Crystal	Symmetry	System	Functional	Remark	Result	experimental value
rhombohedral Hf<sub>3</sub>C<sub>2</sub>	R-3m, no. 166	-	r²SCAN	metallic, and in good metals electrons carry most of the heat	PBEsol Wiedemann-Franz electronic thermal conductivity κ<sub>el</sub> at 300 K 38 W/mK; Pugh's ratio B/G 2.15; longitudinal acoustic velocity 4.71 km/s; S-wave velocity V<sub>S</sub> 2.53 km/s; average sound velocity 2.82 km/s; Θ<sub>D</sub> 341 K; κ<sub>ph</sub>,min 0.90 W/mK	-
hexagonal WCoP<sub>2</sub>	P6<sub>3</sub>/mmc, no. 194	-	r²SCAN	metallic, and in good metals electrons carry most of the heat	electronic thermal conductivity κ<sub>e</sub> at 300 K estimated using the Wiedemann-Franz law 28 W/mK; Pugh's ratio B/G 1.68; longitudinal acoustic velocity 6.52 km/s; S-wave velocity V<sub>S</sub> 3.75 km/s; average sound velocity 4.17 km/s; Θ<sub>D</sub> 526 K; κ<sub>ph</sub>,min 1.4 W/mK	-
rhombohedral La<sub>8</sub>As<sub>4</sub>Se<sub>3</sub>S	R-3m, no. 166	-	r²SCAN+rVV10	metallic, and in good metals electrons carry most of the heat	electronic part of the thermal conductivity (WF law, r2SCAN, 300 K) 35 W/mK; Pugh's ratio B/G 1.76; longitudinal acoustic velocity 4.63 km/s; S-wave velocity V<sub>S</sub> 2.63 km/s; average sound velocity 2.93 km/s; Θ<sub>D</sub> 285 K; κ<sub>ph</sub>,min 0.59 W/mK	-
orthorhombic Ca<sub>2</sub>Cu	Pnma, no. 62	-	r²SCAN+rVV10	metallic, and in good metals electrons carry most of the heat	electronic part of the thermal conductivity (WF law, r2SCAN, 300 K) 44 W/mK; Pugh's ratio B/G 2.07; longitudinal acoustic velocity 4.00 km/s; S-wave velocity V<sub>S</sub> 2.17 km/s; average sound velocity 2.42 km/s; Θ<sub>D</sub> 232 K; κ<sub>ph</sub>,min 0.48 W/mK	-
orthorhombic ruthenium monosilicide	Pnma, no. 62	-	r²SCAN	metallic, and in good metals electrons carry most of the heat	electronic thermal conductivity κ<sub>e</sub> at 300 K estimated using the Wiedemann-Franz law 20 W/mK; Pugh's ratio B/G 2.07; longitudinal acoustic velocity 7.00 km/s; S-wave velocity V<sub>S</sub> 3.79 km/s; average sound velocity 4.23 km/s; Θ<sub>D</sub> 530 K; κ<sub>ph</sub>,min 1.4 W/mK	-
trigonal ScZr<sub>3</sub>Sn<sub>2</sub>C<sub>2</sub>	P3m1, no. 156	-	r²SCAN	metallic, and in good metals electrons carry most of the heat	electronic thermal conductivity κ<sub>e</sub> at 300 K estimated using the Wiedemann-Franz law 32 W/mK; Pugh's ratio B/G 1.51; longitudinal acoustic velocity 5.99 km/s; S-wave velocity V<sub>S</sub> 3.55 km/s; average sound velocity 3.93 km/s; Θ<sub>D</sub> 446 K; κ<sub>ph</sub>,min 1.1 W/mK	-
orthorhombic ordered TiGe<sub>1.5</sub>Si<sub>0.5</sub>	C222<sub>1</sub>, no. 20	300 K	r²SCAN	metallic, and in good metals electrons carry most of the heat; the lattice part leaves out scattering by electrons, so may be too high	electronic thermal conductivity κ<sub>e</sub> at 300 K estimated using the Wiedemann-Franz law 53 W/mK; lattice thermal conductivity 8.1 W/mK; k<sub>L</sub> (no isotope scattering) 8.4 W/mK; κ<sub>ph</sub> with boundary scattering for 100 nm grains 4.3 W/mK; phononic thermal diffusivity 3.3 mm²/s; isochoric heat capacity Cv 2.47 MJ/(m³ K); anharmonic linewidth/frequency (heat-capacity-weighted, %) 0.94	-
hexagonal Zr<sub>4</sub>InSnN<sub>2</sub>	P-6m2, no. 187	-	r²SCAN	metallic, and in good metals electrons carry most of the heat	electronic thermal conductivity κ<sub>e</sub> at 300 K estimated using the Wiedemann-Franz law 24 W/mK; Pugh's ratio B/G 1.78; longitudinal acoustic velocity 5.83 km/s; S-wave velocity V<sub>S</sub> 3.30 km/s; average sound velocity 3.67 km/s; Θ<sub>D</sub> 422 K; κ<sub>ph</sub>,min 1.0 W/mK	-
HfTi4N4	I4/m	-	r²SCAN	metallic, and in good metals electrons carry most of the heat	electronic thermal conductivity κ<sub>e</sub> at 300 K estimated using the Wiedemann-Franz law 18 W/mK; Pugh's ratio B/G 1.77; longitudinal acoustic velocity 7.76 km/s; S-wave velocity V<sub>S</sub> 4.40 km/s; average sound velocity 4.90 km/s; Θ<sub>D</sub> 656 K; κ<sub>ph</sub>,min 1.9 W/mK	-
hexagonal TiTaAlN	P-6m2, no. 187	-	r²SCAN	metallic, and in good metals electrons carry most of the heat	electronic thermal conductivity κ<sub>e</sub> at 300 K estimated using the Wiedemann-Franz law 28 W/mK; Pugh's ratio B/G 1.67; longitudinal acoustic velocity 6.50 km/s; S-wave velocity V<sub>S</sub> 3.75 km/s; average sound velocity 4.16 km/s; Θ<sub>D</sub> 522 K; κ<sub>ph</sub>,min 1.4 W/mK	-
trigonal Ti<sub>4</sub>CAs<sub>2</sub>N	P-3m1, no. 164	-	r²SCAN	metallic, and in good metals electrons carry most of the heat	electronic thermal conductivity κ<sub>e</sub> at 300 K estimated using the Wiedemann-Franz law 19 W/mK; Pugh's ratio B/G 1.84; longitudinal acoustic velocity 7.42 km/s; S-wave velocity V<sub>S</sub> 4.17 km/s; average sound velocity 4.64 km/s; Θ<sub>D</sub> 586 K; κ<sub>ph</sub>,min 1.6 W/mK	-
orthorhombic HoCd<sub>3</sub>	Cmcm, no. 63	-	r²SCAN	metallic, and in good metals electrons carry most of the heat	electronic thermal conductivity κ<sub>e</sub> at 300 K estimated using the Wiedemann-Franz law 40 W/mK; Pugh's ratio B/G 2.33; longitudinal acoustic velocity 3.35 km/s; S-wave velocity V<sub>S</sub> 1.75 km/s; average sound velocity 1.96 km/s; Θ<sub>D</sub> 205 K; κ<sub>ph</sub>,min 0.47 W/mK	-
monoclinic Zr<sub>5</sub>O<sub>2</sub>N	C2/c, no. 15	-	r²SCAN	metallic, and in good metals electrons carry most of the heat	electronic thermal conductivity κ<sub>e</sub> at 300 K estimated using the Wiedemann-Franz law 5.4 W/mK; Pugh's ratio B/G 1.66; longitudinal acoustic velocity 6.89 km/s; S-wave velocity V<sub>S</sub> 3.99 km/s; average sound velocity 4.42 km/s; Θ<sub>D</sub> 534 K; κ<sub>ph</sub>,min 1.4 W/mK	-
Ti2Mo2Rh	I4/mmm	-	r²SCAN	metallic, and in good metals electrons carry most of the heat	electronic thermal conductivity κ<sub>e</sub> at 300 K estimated using the Wiedemann-Franz law 56 W/mK; Pugh's ratio B/G 2.16; longitudinal acoustic velocity 6.37 km/s; S-wave velocity V<sub>S</sub> 3.40 km/s; average sound velocity 3.80 km/s; Θ<sub>D</sub> 456 K; κ<sub>ph</sub>,min 1.2 W/mK	-
YZr2Rh3	P4/mmm	-	r²SCAN	metallic, and in good metals electrons carry most of the heat	electronic thermal conductivity κ<sub>e</sub> at 300 K estimated using the Wiedemann-Franz law 21 W/mK; Pugh's ratio B/G 4.05; longitudinal acoustic velocity 4.59 km/s; S-wave velocity V<sub>S</sub> 1.98 km/s; average sound velocity 2.23 km/s; Θ<sub>D</sub> 251 K; κ<sub>ph</sub>,min 0.68 W/mK	-
tetragonal Hf<sub>5</sub>MnZn<sub>4</sub>	P4/mmm, no. 123	-	r²SCAN	metallic, and in good metals electrons carry most of the heat	electronic thermal conductivity κ<sub>e</sub> at 300 K estimated using the Wiedemann-Franz law 23 W/mK; Pugh's ratio B/G 2.09; longitudinal acoustic velocity 4.33 km/s; S-wave velocity V<sub>S</sub> 2.34 km/s; average sound velocity 2.62 km/s; Θ<sub>D</sub> 301 K; κ<sub>ph</sub>,min 0.75 W/mK	-
orthorhombic Y<sub>5</sub>Ge<sub>4</sub>	Cmce, no. 64	-	r²SCAN	metallic, and in good metals electrons carry most of the heat	electronic thermal conductivity κ<sub>e</sub> at 300 K estimated using the Wiedemann-Franz law 6.7 W/mK; Pugh's ratio B/G 2.62; longitudinal acoustic velocity 4.50 km/s; S-wave velocity V<sub>S</sub> 2.27 km/s; average sound velocity 2.54 km/s; Θ<sub>D</sub> 261 K; κ<sub>ph</sub>,min 0.60 W/mK	-
rhombohedral SrNi<sub>2</sub>Si	R-3m, no. 166	-	r²SCAN	metallic, and in good metals electrons carry most of the heat	electronic thermal conductivity κ<sub>e</sub> at 300 K estimated using the Wiedemann-Franz law 68 W/mK; Pugh's ratio B/G 2.24; longitudinal acoustic velocity 5.09 km/s; S-wave velocity V<sub>S</sub> 2.69 km/s; average sound velocity 3.01 km/s; Θ<sub>D</sub> 340 K; κ<sub>ph</sub>,min 0.84 W/mK	-
tetragonal BaIr<sub>2</sub>P<sub>2</sub>	I4/mmm, no. 139	-	r²SCAN	metallic, and in good metals electrons carry most of the heat	electronic thermal conductivity κ<sub>e</sub> at 300 K estimated using the Wiedemann-Franz law 20 W/mK; Pugh's ratio B/G 1.95; longitudinal acoustic velocity 4.37 km/s; S-wave velocity V<sub>S</sub> 2.41 km/s; average sound velocity 2.69 km/s; Θ<sub>D</sub> 295 K; κ<sub>ph</sub>,min 0.69 W/mK	Debye temperature 292 K (ThCr2Si2-type tetragonal, ceramic, calorimetric, low-temperature specific heat)
rock-salt YSe	Fm-3m	-	r²SCAN	metallic, and in good metals electrons carry most of the heat	electronic thermal conductivity κ<sub>e</sub> at 300 K estimated using the Wiedemann-Franz law 19 W/mK; Pugh's ratio B/G 2.41; longitudinal acoustic velocity 4.75 km/s; S-wave velocity V<sub>S</sub> 2.45 km/s; average sound velocity 2.75 km/s; Θ<sub>D</sub> 284 K; κ<sub>ph</sub>,min 0.65 W/mK	-
tetragonal ordered Mg<sub>0.75</sub>Zn<sub>0.25</sub>Au	P4/mmm, no. 123	-	r²SCAN	metallic, and in good metals electrons carry most of the heat	electronic thermal conductivity κ<sub>e</sub> at 300 K estimated using the Wiedemann-Franz law 89 W/mK; Pugh's ratio B/G 3.38; longitudinal acoustic velocity 3.52 km/s; S-wave velocity V<sub>S</sub> 1.62 km/s; average sound velocity 1.82 km/s; Θ<sub>D</sub> 211 K; κ<sub>ph</sub>,min 0.57 W/mK	-
tetragonal YNiAl<sub>5</sub>	P4/mmm, no. 123	-	r²SCAN	metallic, and in good metals electrons carry most of the heat	electronic thermal conductivity κ<sub>e</sub> at 300 K estimated using the Wiedemann-Franz law 66 W/mK; Pugh's ratio B/G 1.33; longitudinal acoustic velocity 7.06 km/s; S-wave velocity V<sub>S</sub> 4.33 km/s; average sound velocity 4.78 km/s; Θ<sub>D</sub> 551 K; κ<sub>ph</sub>,min 1.3 W/mK	-
ZrAuGa	P-6m2	-	r²SCAN	metallic, and in good metals electrons carry most of the heat	electronic thermal conductivity κ<sub>e</sub> at 300 K estimated using the Wiedemann-Franz law 13 W/mK; Pugh's ratio B/G 1.98; longitudinal acoustic velocity 4.66 km/s; S-wave velocity V<sub>S</sub> 2.56 km/s; average sound velocity 2.85 km/s; Θ<sub>D</sub> 321 K; κ<sub>ph</sub>,min 0.78 W/mK	-
tetragonal SrPd<sub>2</sub>Si<sub>2</sub>	I4/mmm, no. 139	-	r²SCAN	metallic, and in good metals electrons carry most of the heat	electronic thermal conductivity κ<sub>e</sub> at 300 K estimated using the Wiedemann-Franz law 31 W/mK; Pugh's ratio B/G 2.13; longitudinal acoustic velocity 5.05 km/s; S-wave velocity V<sub>S</sub> 2.71 km/s; average sound velocity 3.03 km/s; Θ<sub>D</sub> 341 K; κ<sub>ph</sub>,min 0.83 W/mK	-
orthorhombic CoAl<sub>3</sub>	Cmcm, no. 63	-	r²SCAN	metallic, and in good metals electrons carry most of the heat	electronic thermal conductivity κ<sub>e</sub> at 300 K estimated using the Wiedemann-Franz law 50 W/mK; Pugh's ratio B/G 1.48; longitudinal acoustic velocity 7.52 km/s; S-wave velocity V<sub>S</sub> 4.48 km/s; average sound velocity 4.96 km/s; Θ<sub>D</sub> 618 K; κ<sub>ph</sub>,min 1.6 W/mK	-
hexagonal Y<sub>3</sub>NiAl<sub>3</sub>Ge<sub>2</sub>	P-62m, no. 189	-	r²SCAN	metallic, and in good metals electrons carry most of the heat	electronic thermal conductivity κ<sub>e</sub> at 300 K estimated using the Wiedemann-Franz law 16 W/mK; Pugh's ratio B/G 1.49; longitudinal acoustic velocity 5.77 km/s; S-wave velocity V<sub>S</sub> 3.43 km/s; average sound velocity 3.80 km/s; Θ<sub>D</sub> 422 K; κ<sub>ph</sub>,min 0.98 W/mK	-
hexagonal La<sub>2</sub>PtCuGe<sub>2</sub>	P-6m2, no. 187	-	r²SCAN	metallic, and in good metals electrons carry most of the heat	electronic thermal conductivity κ<sub>e</sub> at 300 K estimated using the Wiedemann-Franz law 11 W/mK; Pugh's ratio B/G 2.29; longitudinal acoustic velocity 4.18 km/s; S-wave velocity V<sub>S</sub> 2.20 km/s; average sound velocity 2.46 km/s; Θ<sub>D</sub> 258 K; κ<sub>ph</sub>,min 0.59 W/mK	-
La3N2S	P-3m1	-	r²SCAN	metallic, and in good metals electrons carry most of the heat	electronic thermal conductivity κ<sub>e</sub> at 300 K estimated using the Wiedemann-Franz law 20 W/mK; Pugh's ratio B/G 1.92; longitudinal acoustic velocity 5.42 km/s; S-wave velocity V<sub>S</sub> 3.01 km/s; average sound velocity 3.35 km/s; Θ<sub>D</sub> 363 K; κ<sub>ph</sub>,min 0.84 W/mK	-
cubic HfNiCuIn	F-43m, no. 216	-	r²SCAN	metallic, and in good metals electrons carry most of the heat	electronic thermal conductivity κ<sub>e</sub> at 300 K estimated using the Wiedemann-Franz law 32 W/mK; Pugh's ratio B/G 2.48; longitudinal acoustic velocity 4.55 km/s; S-wave velocity V<sub>S</sub> 2.33 km/s; average sound velocity 2.61 km/s; Θ<sub>D</sub> 311 K; κ<sub>ph</sub>,min 0.82 W/mK	-
orthorhombic HfNbB<sub>2</sub>	Amm2, no. 38	-	r²SCAN	metallic, and in good metals electrons carry most of the heat	electronic thermal conductivity κ<sub>e</sub> at 300 K estimated using the Wiedemann-Franz law 52 W/mK; Pugh's ratio B/G 1.24; longitudinal acoustic velocity 6.93 km/s; S-wave velocity V<sub>S</sub> 4.32 km/s; average sound velocity 4.76 km/s; Θ<sub>D</sub> 617 K; κ<sub>ph</sub>,min 1.6 W/mK	-
NiPdIn2	P4/mmm	-	r²SCAN	metallic, and in good metals electrons carry most of the heat	electronic thermal conductivity κ<sub>e</sub> at 300 K estimated using the Wiedemann-Franz law 75 W/mK; Pugh's ratio B/G 3.35; longitudinal acoustic velocity 4.34 km/s; S-wave velocity V<sub>S</sub> 2.01 km/s; average sound velocity 2.26 km/s; Θ<sub>D</sub> 265 K; κ<sub>ph</sub>,min 0.72 W/mK	-
monoclinic Mn<sub>3</sub>FeB<sub>4</sub>	Pm, no. 6	-	r²SCAN	metallic, and in good metals electrons carry most of the heat	PBEsol Wiedemann-Franz electronic thermal conductivity κ<sub>el</sub> at 300 K 18 W/mK; Pugh's ratio B/G 1.23; longitudinal acoustic velocity 8.56 km/s; S-wave velocity V<sub>S</sub> 5.34 km/s; average sound velocity 5.89 km/s; Θ<sub>D</sub> 867 K; κ<sub>ph</sub>,min 2.6 W/mK	-